Computed values

formula & symmetry & functional & result & measured \\
\hline
NbMo & Cmmm & PBEsol & lowest optical phonon at the zone centre (negative if imaginary) 196.2 cm⁻¹; mean linear thermal expansion coefficient at 300 K 5.667 10⁻⁶/K; mean Grüneisen parameter at 300 K 1.636; heat capacity at constant pressure at 300 K 47.68 J/(mol K); entropy at 298.15 K 58.54 J/(mol K) & - \\
ordered Hg0.25Cd0.75Te & I-42m & r2SCAN & lowest optical phonon at the zone centre (negative if imaginary) 27.82 cm⁻¹; mean linear thermal expansion coefficient at 300 K 5.756 10⁻⁶/K; mean Grüneisen parameter at 300 K 0.609; heat capacity at constant pressure at 300 K 48.98 J/(mol K); entropy at 298.15 K 98.82 J/(mol K) & - \\
MgSc2In & Fm-3m & r2SCAN & lowest optical phonon at the zone centre (negative if imaginary) 157.7 cm⁻¹; mean linear thermal expansion coefficient at 300 K 12.62 10⁻⁶/K; mean Grüneisen parameter at 300 K 1.385; heat capacity at constant pressure at 300 K 97.44 J/(mol K); entropy at 298.15 K 136.64 J/(mol K) & - \\
Sr2HgGe & Fm-3m & PBEsol & lowest optical phonon at the zone centre (negative if imaginary) 58.16 cm⁻¹; mean linear thermal expansion coefficient at 300 K 17.81 10⁻⁶/K; mean Grüneisen parameter at 300 K 1.436; heat capacity at constant pressure at 300 K 100.32 J/(mol K); entropy at 298.15 K 195.72 J/(mol K) & - \\
HfSH2 & R3m & PET-OMAD-S (machine-learned potential) & lowest optical phonon at the zone centre (negative if imaginary) 277.7 cm⁻¹; mean linear thermal expansion coefficient at 300 K -0.353 10⁻⁶/K; thermal expansion coefficient across the c axis at 300 K 0.113 10⁻⁶/K; thermal expansion coefficient along the c axis at 300 K -1.283 10⁻⁶/K; mean Grüneisen parameter at 300 K -0.067; heat capacity at constant pressure at 300 K 54.08 J/(mol K) & - \\
MgSn2 & R-3m & PBEsol & lowest optical phonon at the zone centre (negative if imaginary) 127.0 cm⁻¹; mean linear thermal expansion coefficient at 300 K 15.63 10⁻⁶/K; mean Grüneisen parameter at 300 K 1.305; heat capacity at constant pressure at 300 K 74.31 J/(mol K); entropy at 298.15 K 131.88 J/(mol K) & - \\
Sc2RuIr & Fm-3m & r2SCAN & lowest optical phonon at the zone centre (negative if imaginary) 159.6 cm⁻¹; mean linear thermal expansion coefficient at 300 K 7.747 10⁻⁶/K; mean Grüneisen parameter at 300 K 1.650; heat capacity at constant pressure at 300 K 94.96 J/(mol K); entropy at 298.15 K 122.28 J/(mol K) & - \\
Mo & Pm-3n & PET-OMAD-S (machine-learned potential) & lowest optical phonon at the zone centre (negative if imaginary) 125.7 cm⁻¹; mean linear thermal expansion coefficient at 300 K 5.411 10⁻⁶/K; mean Grüneisen parameter at 300 K 1.682; heat capacity at constant pressure at 300 K 23.56 J/(mol K); entropy at 298.15 K 30.52 J/(mol K) & Mo (Im-3m): linear thermal expansion coefficient 4.9 10⁻⁶/K (fiber), Grüneisen parameter 1.647 (derived from tabulated expansion, bulk modulus, density and specific heat), heat capacity 24.1 J/(mol K) (solid), standard entropy 28.7 J/(mol K) (298.15 K, evaluated compilation) \\